First-principles data

| formula | space group | case | theory | remark | result | experiment |
|---|---|---|---|---|---|---|
| Nb | Im-3m | - | r²SCAN | - | volume 18.0 Å³/atom | volume = 18.56 Å³/atom (diffraction) |
| Sr3MgSb2O9 | P-3m1 | - | r²SCAN | - | energy above hull 0.0 meV/atom; cohesive energy 5.05 eV/atom; density 5.87 g/cm³; formation energy with spin-orbit coupling -2.532 eV/atom | - |
| orthorhombic BaAgAuS2 | #67 | - | r2SCAN shifted to the HSE06 gap | - | refractive index at 589 nm (along a) 2.89; refractive index at 589 nm (along b) 3.18; refractive index at 589 nm (along c) 2.82 | - |
| beta-CrPO4(1 1 2) slab | - | terminated by O over O, from the bulk band edges | r2SCAN+U | - | surface ionization energy 7.57 eV | - |
| Mg2Cd3Se5 | I-4m2 | - | r2SCAN+rVV10 | - | energy above hull 12 meV/atom; cohesive energy 3.13 eV/atom; density 4.73 g/cm³ | - |
| Pd2AgAs | P4/mmm | - | r²SCAN | - | width of hyperbolic range 0.00 eV; mean interband ε2 from 800 to 2500 nm 32 | - |
| tetragonal La2HfN2S2 | #139 | holes | HSE06 + SOC | - | highest power factor over relaxation time (with a coefficient of at least 100 microvolt per K, 900 K) 22 ×10¹⁰ W/(m K² s) | - |
| monoclinic SrHfVO5 | #15 | - | r2SCAN+U | - | site moments (V) 0.73 μB | - |
| Mg5HgO6 | P-3m1 | - | DD-r2SCANH | - | calculated band gap 3.69 eV | - |
| orthorhombic NbPdSi(0 1 0) slab | #62 | thickness t = 3.7 Å | HSE | - | work function 4.42 eV | - |
| orthorhombic Ga8AsSb7 | #38 | neutral gallium vacancy (V_{Ga}) (site 2 of 5), 32-atom simulation cell, with respect to the elemental phases | r²SCAN | doubtful | formation energy 2.38 eV | - |
| trigonal Ge3Te2Se | #156 | - | r2SCAN+rVV10 | - | mean Bader charge (Ge) 0.49 e; mean Bader charge (Te) -0.40 e; mean Bader charge (Se) -0.67 e | - |
| monoclinic CrHf2S4 | #12 | - | r²SCAN | - | calculated band gap with spin-orbit coupling 0.00 eV | - |
| amorphous Si86Ca8B6 oxynitride with 35% N | - | - | r2SCAN+rVV10 | a learned potential made the glass | longitudinal speed of sound 7.24 km/s; transverse speed of sound 4.22 km/s | - |
| tetragonal Na3TaS4 | #114 | - | r2SCANh | - | formation energy -1.35 eV/atom | - |
| RbFeBP2O8(OH) | P21/c | - | r2SCAN+U | - | field gradient Vzz (H) 4.32 ×10²¹ V/m²; field gradient's asymmetry (H) 0.07; quadrupole coupling size (H) 0.298 MHz; highest NQR line (H) 0.229 MHz; field gradient Vzz (B) -0.20 ×10²¹ V/m²; field gradient's asymmetry (B) 0.57 | - |
| monoclinic Mn3Al4Cr2O12 | #12 | - | r2SCAN+U | - | magnetic moment 0.00 μB/atom | - |
| monoclinic ZnScF5 | #15 | electrons in the conduction band | r2SCAN + SOC | - | Seebeck coefficient at 600 K (doping 1e+18 per cm³) -572 μV/K; Seebeck coefficient at 600 K (doping 1e+19 per cm³) -375 μV/K; Seebeck coefficient at 600 K (doping 1e+20 per cm³) -195 μV/K; Seebeck coefficient at 600 K (doping 1e+21 per cm³) -89 μV/K | - |
| monoclinic Ca2V3O8 | #12 | neutral oxygen vacancy (Vac_{O}), under O-rich conditions, 4i site with fractional coordinates 0.4, 0, 0.55 | r2SCAN+U | - | change of net moment 2 μB | - |
| MgYSn2 | P4/mmm | - | GGA-PBEsol | - | volume 23.9 Å³/atom | - |
| α-quartz SiO2 | P3221 | Mg on Si's site next to N on O's site | HSE | Mg_Si–N_O can rearrange into a lower defect; the host may rearrange around Mg_Si(+1); a lower state of Mg_Si(+1) may be missing | binding energy (positive if they attract) (Mg_Si(+1) + N_O(+1) → Mg_Si–N_O(+2)) 4.66 eV | - |
| orthorhombic Fe2(O2)F5 | #74 | - | r2SCAN+U | - | volume 12.9 Å³/atom | - |
| orthorhombic Sc3Bi2Sb | #71 | - | r2SCAN+rVV10 | - | mean Bader charge (Sc) 1.56 e; mean Bader charge (Bi) -1.52 e; mean Bader charge (Sb) -1.64 e | - |
| orthorhombic Ta5B2P | #69 | tin incorporated on the tantalum sublattice (Sn_{Ta}) (4-fold site), 1/20 substitution | LDA | - | density of states within about 0.4 eV of the Fermi level 0.333 states/eV per atom | - |
| rhombohedral Hf4C3N | #166 | - | r²SCAN | - | calculated band gap 0.00 eV | - |
| AcMg2Ag | Cmcm | - | r²SCAN | - | reflectance (450 nm) 63 %; reflectance (550 nm) 69 %; reflectance (633 nm) 68 %; reflectance (650 nm) 68 % | - |
| Tl3VO4 | Imm2 | - | r²SCAN | - | isochoric specific heat at 298 K 0.231 J/(g K) | - |
| orthorhombic Ba3In2Sn9 | #71 | - | r²SCAN | - | absorption of a small sphere in water (400 to 700 nm) 13 μm²/μm³; absorption of a small sphere in water (700 to 1350 nm) 3.9 μm²/μm³ | - |
| MgZrO3 | R3c | - | r²SCAN | - | spontaneous polarisation 113 μC/cm²; switching barrier upper bound 219 meV/atom; polar well depth upper bound 219 meV/atom; ideal switching field upper bound 43.3 MV/cm; non-polar reference's energy above the crystal 219 meV/atom | - |
| tetragonal PbCdSnCl6 | #102 | 119Sn Mössbauer parameters | r2SCAN+rVV10 | - | isomer shift against CaSnO3 or SnO2 (Sn) 4.38 mm/s; quadrupole splitting (Sn) 0.19 mm/s; field gradient Vzz (Sn) -2.12 ×10²¹ V/m²; field gradient's asymmetry (Sn) 0.66 | - |
| tetragonal Sc3SiN | #127 | - | r²SCAN | - | permittivity at 633 nm (ε1) 4.7; permittivity at 633 nm (ε2) 11 | - |
| orthorhombic TaNiB2 | #62 | - | HSE06 + SOC | - | undoped conductivity over relaxation time (a, 300 K) 360 ×10¹⁸ per Ω m s; undoped conductivity over relaxation time (a, 600 K) 370 ×10¹⁸ per Ω m s; undoped conductivity over relaxation time (a, 900 K) 370 ×10¹⁸ per Ω m s; undoped conductivity over relaxation time (b, 300 K) 210 ×10¹⁸ per Ω m s; undoped conductivity over relaxation time (b, 600 K) 210 ×10¹⁸ per Ω m s; undoped conductivity over relaxation time (b, 900 K) 220 ×10¹⁸ per Ω m s | - |